Computed values

In the lab, Be (P63/mmc) shows a linear thermal expansion coefficient of 11.3 10⁻⁶/K (hexagonal, 302 K), a Grüneisen parameter of 1.16, a heat capacity of 15.84 J/(mol K) (293 K) and a standard entropy of 2.28 cal/(mol K). Calculations on hexagonal Be (P6$_3$/mmc, No. 194) with r2SCAN yield an isotropically averaged linear thermal expansion coefficient (TEC) at room temperature of 9.391 10⁻⁶/K, an average Grüneisen parameter at room temperature of 1.099, a C$_p$ at room temperature of 15.41 J/(mol K) and an entropy at 298.15 K of 8.479 J/(mol K).

When YTaO4 (C2/c) is measured, the linear thermal expansion coefficient is 10 10⁻⁶/K (polycrystal, 298 to 1673 K, push-rod dilatometry). When YTaO4 (M' monoclinic, P2/c) is measured, the standard entropy is 115.6 J/(mol K) (powder, 298 K, cryogenic heat capacity measurements). With PET-OMAD-S (machine-learned potential), we obtain for M-YTaO4 (C2/c) an isotropically averaged linear thermal expansion coefficient (TEC) at room temperature of 7.246 10⁻⁶/K, an average Grüneisen parameter at room temperature of 1.299, a C$_p$ at room temperature of 115.50 J/(mol K) and an entropy at 298.15 K of 116.04 J/(mol K).

With PBEsol, we obtain for trigonal InMg$_2$Rh$_3$ (P$\bar{3}$m1, No. 164) an isotropically averaged linear thermal expansion coefficient (TEC) at room temperature of 10.55 10⁻⁶/K, an average Grüneisen parameter at room temperature of 1.822, a C$_p$ at room temperature of 142.56 J/(mol K) and an entropy at 298.15 K of 185.76 J/(mol K).

With LDA, we obtain for cubic AlGeLi (F$\bar{4}$3m, No. 216) an isotropically averaged linear thermal expansion coefficient (TEC) at room temperature of 13.01 10⁻⁶/K, an average Grüneisen parameter at room temperature of 1.188, a C$_p$ at room temperature of 66.15 J/(mol K) and an entropy at 298.15 K of 72.12 J/(mol K).

Experimentally, MgAgSb (F-43m) has a linear thermal expansion coefficient of 21 10⁻⁶/K (300 to 693 K, high-temperature powder X-ray diffraction). With r2SCAN, we obtain for MgAgSb (F-43m) an isotropically averaged linear thermal expansion coefficient (TEC) at room temperature of 17.37 10⁻⁶/K, an average Grüneisen parameter at room temperature of 1.974, a C$_p$ at room temperature of 74.64 J/(mol K) and an entropy at 298.15 K of 119.61 J/(mol K).

When O2Si (P41212) is measured, the linear thermal expansion coefficient is 12.5 10⁻⁶/K (α-cristobalite, 293 to 373 K), the linear thermal expansion coefficient is 52.7 10⁻⁶/K (low cristobalite, along c, 301 to 491 K), the heat capacity is 44.3 J/(mol K) (α-cristobalite, 298 K) and the standard entropy is 10.2 cal/(mol K) (α cristobalite, 298 K). When O2Si (alpha-quartz, P3121) is measured, the Grüneisen parameter is 0.703 (298 K). Calculations on low cristobalite (O$_2$Si) with PBEsol yield an isotropically averaged linear thermal expansion coefficient (TEC) at room temperature of 29.67 10⁻⁶/K, a linear thermal expansion coefficient perpendicular to the c axis at room temperature of 21.55 10⁻⁶/K, a linear thermal expansion coefficient parallel to the c axis at room temperature of 45.90 10⁻⁶/K, an average Grüneisen parameter at room temperature of 0.659, a C$_p$ at room temperature of 46.20 J/(mol K) and an entropy at 298.15 K of 47.61 J/(mol K).

Calculations on tetragonal Pt$_2$Sb$_2$ScY (P$\bar{4}$m2, No. 115) with PBEsol yield an isotropically averaged linear thermal expansion coefficient (TEC) at room temperature of 9.108 10⁻⁶/K, an average Grüneisen parameter at room temperature of 1.792, a C$_p$ at room temperature of 145.02 J/(mol K) and an entropy at 298.15 K of 219.06 J/(mol K).

With PET-OMAD-S (machine-learned potential), we obtain for cubic NiRh$_3$Si$_8$ (Pm$\bar{3}$m, No. 221) an isotropically averaged linear thermal expansion coefficient (TEC) at room temperature of 9.655 10⁻⁶/K, an average Grüneisen parameter at room temperature of 1.862, a C$_p$ at room temperature of 264.5 J/(mol K) and an entropy at 298.15 K of 279.7 J/(mol K).

With PET-OMAD-S (machine-learned potential), we obtain for orthorhombic CaCu$_2$Si$_2$ (Fmmm, No. 69) an isotropically averaged linear thermal expansion coefficient (TEC) at room temperature of 13.45 10⁻⁶/K, an average Grüneisen parameter at room temperature of 1.621, a C$_p$ at room temperature of 114.75 J/(mol K) and an entropy at 298.15 K of 137.30 J/(mol K).

With PET-OMAD-S (machine-learned potential), we obtain for VP (P-6m2) an isotropically averaged linear thermal expansion coefficient (TEC) at room temperature of 7.385 10⁻⁶/K, an average Grüneisen parameter at room temperature of 1.432, a C$_p$ at room temperature of 41.40 J/(mol K) and an entropy at 298.15 K of 35.84 J/(mol K).

With PBEsol, we obtain for cubic La$_3$Sn (Pm$\bar{3}$m, No. 221) an isotropically averaged linear thermal expansion coefficient (TEC) at room temperature of 11.60 10⁻⁶/K, an average Grüneisen parameter at room temperature of 1.220, a C$_p$ at room temperature of 103.20 J/(mol K) and an entropy at 298.15 K of 205.44 J/(mol K).

With r2SCAN, we obtain for cubic AlBa$_2$O$_6$Ta (Fm$\bar{3}$m, No. 225) an isotropically averaged linear thermal expansion coefficient (TEC) at room temperature of 8.232 10⁻⁶/K, an average Grüneisen parameter at room temperature of 1.717, a C$_p$ at room temperature of 199.3 J/(mol K) and an entropy at 298.15 K of 199.4 J/(mol K).

Calculations on monoclinic CaCdMgSb$_2$ (Cm, No. 8) with PBEsol yield an isotropically averaged linear thermal expansion coefficient (TEC) at room temperature of 14.34 10⁻⁶/K, an average Grüneisen parameter at room temperature of 1.313, a C$_p$ at room temperature of 122.05 J/(mol K) and an entropy at 298.15 K of 203.30 J/(mol K).

With PET-OMAD-S (machine-learned potential), we obtain for cubic Co$_3$PtSi$_8$ (Pm$\bar{3}$m, No. 221) an isotropically averaged linear thermal expansion coefficient (TEC) at room temperature of 9.544 10⁻⁶/K, an average Grüneisen parameter at room temperature of 1.705, a C$_p$ at room temperature of 259.3 J/(mol K) and an entropy at 298.15 K of 259.1 J/(mol K).

With PBEsol, we obtain for cubic InPd (Pm$\bar{3}$m, No. 221) an isotropically averaged linear thermal expansion coefficient (TEC) at room temperature of 16.96 10⁻⁶/K, an average Grüneisen parameter at room temperature of 2.930, a C$_p$ at room temperature of 51.34 J/(mol K) and an entropy at 298.15 K of 88.94 J/(mol K).

Calculations on wolframite-type O$_4$ScTa (P2/c, No. 13) with r2SCAN yield an isotropically averaged linear thermal expansion coefficient (TEC) at room temperature of 3.760 10⁻⁶/K, an average Grüneisen parameter at room temperature of 0.809, a C$_p$ at room temperature of 111.90 J/(mol K) and an entropy at 298.15 K of 104.58 J/(mol K).

In experiments on GaSb (F-43m), the linear thermal expansion coefficient is 6.7 10⁻⁶/K (300 K), the Grüneisen parameter is 0.75 (high-temperature value, thermal expansion), the heat capacity is 11.6 cal/(mol K) (298 K, calorimetry) and the standard entropy is 76.1 J/(mol K) (298 K). Calculations on zinc-blende GaSb (F-43m) with PBEsol yield an isotropically averaged linear thermal expansion coefficient (TEC) at room temperature of 6.431 10⁻⁶/K, an average Grüneisen parameter at room temperature of 0.725, a C$_p$ at room temperature of 47.78 J/(mol K) and an entropy at 298.15 K of 77.32 J/(mol K).

With PET-OMAD-S (machine-learned potential), we obtain for tetragonal As$_4$Cd$_2$SiSn (I$\bar{4}$, No. 82) an isotropically averaged linear thermal expansion coefficient (TEC) at room temperature of 8.329 10⁻⁶/K, an average Grüneisen parameter at room temperature of 0.972, a C$_p$ at room temperature of 188.00 J/(mol K) and an entropy at 298.15 K of 298.56 J/(mol K).

With PBEsol, we obtain for Ti4Pt4Sn3Si (P-43m) an isotropically averaged linear thermal expansion coefficient (TEC) at room temperature of 7.095 10⁻⁶/K, an average Grüneisen parameter at room temperature of 1.638, a C$_p$ at room temperature of 280.8 J/(mol K), an entropy at 298.15 K of 376.2 J/(mol K) and a Δn (n$_e$ − n$_o$) of 0.000.

In the lab, GaN (P63mc) shows a linear thermal expansion coefficient of 5.59 10⁻⁶/K (hexagonal, used for in-plane mismatch), a heat capacity of 35.4 J/(mol K) (single crystal, 298 K, DSC) and a standard entropy of 36.4 J/(mol K) (at 298 K, by low-temperature heat-capacity calorimetry). Calculations on α-GaN with r2SCAN yield an isotropically averaged linear thermal expansion coefficient (TEC) at room temperature of 3.477 10⁻⁶/K, an average Grüneisen parameter at room temperature of 0.804, a C$_p$ at room temperature of 35.14 J/(mol K) and an entropy at 298.15 K of 32.08 J/(mol K).

Calculations on tetragonal C$_2$GeSi (P$\bar{4}$m2, No. 115) with r2SCAN yield an isotropically averaged linear thermal expansion coefficient (TEC) at room temperature of 2.842 10⁻⁶/K, an average Grüneisen parameter at room temperature of 0.802, a C$_p$ at room temperature of 59.40 J/(mol K) and an entropy at 298.15 K of 43.92 J/(mol K).

Experiment gives CZr (Fm-3m) a linear thermal expansion coefficient of 6.66 10⁻⁶/K (273 to 1273 K), a heat capacity of 37.9 J/(mol K) (298 K) and a standard entropy of 7.96 cal/(mol K) (single crystal, 298.15 K). With PBEsol, we obtain for rock-salt CZr (Fm$\bar{3}$m, No. 225) an isotropically averaged linear thermal expansion coefficient (TEC) at room temperature of 5.445 10⁻⁶/K, an average Grüneisen parameter at room temperature of 1.580, a C$_p$ at room temperature of 37.88 J/(mol K) and an entropy at 298.15 K of 32.66 J/(mol K).

Calculations on cubic AgMg$_4$Pt$_3$Sb$_4$ (P$\bar{4}$3m, No. 215) with PET-OMAD-S (machine-learned potential) yield an isotropically averaged linear thermal expansion coefficient (TEC) at room temperature of 12.53 10⁻⁶/K, an average Grüneisen parameter at room temperature of 1.684, a C$_p$ at room temperature of 290.6 J/(mol K) and an entropy at 298.15 K of 446.8 J/(mol K).

Experiment gives Al2O3 (phase not stated) a linear thermal expansion coefficient of 7.5 10⁻⁶/K (ceramic, 298 to 873 K, 99.6% alumina), a Grüneisen parameter of 1.27 and a standard entropy of 12.5 cal/(mol K) (298 K, heat capacity integration). Experiment gives Al2O3 (sapphire, R-3c) a heat capacity of 81 J/(mol K) (single crystal, 300 K). Calculations on θ-Al$_2$O$_3$ (C2/m, No. 12) with r2SCAN yield an isotropically averaged linear thermal expansion coefficient (TEC) at room temperature of 4.048 10⁻⁶/K, an average Grüneisen parameter at room temperature of 0.897, a C$_p$ at room temperature of 78.90 J/(mol K) and an entropy at 298.15 K of 56.00 J/(mol K).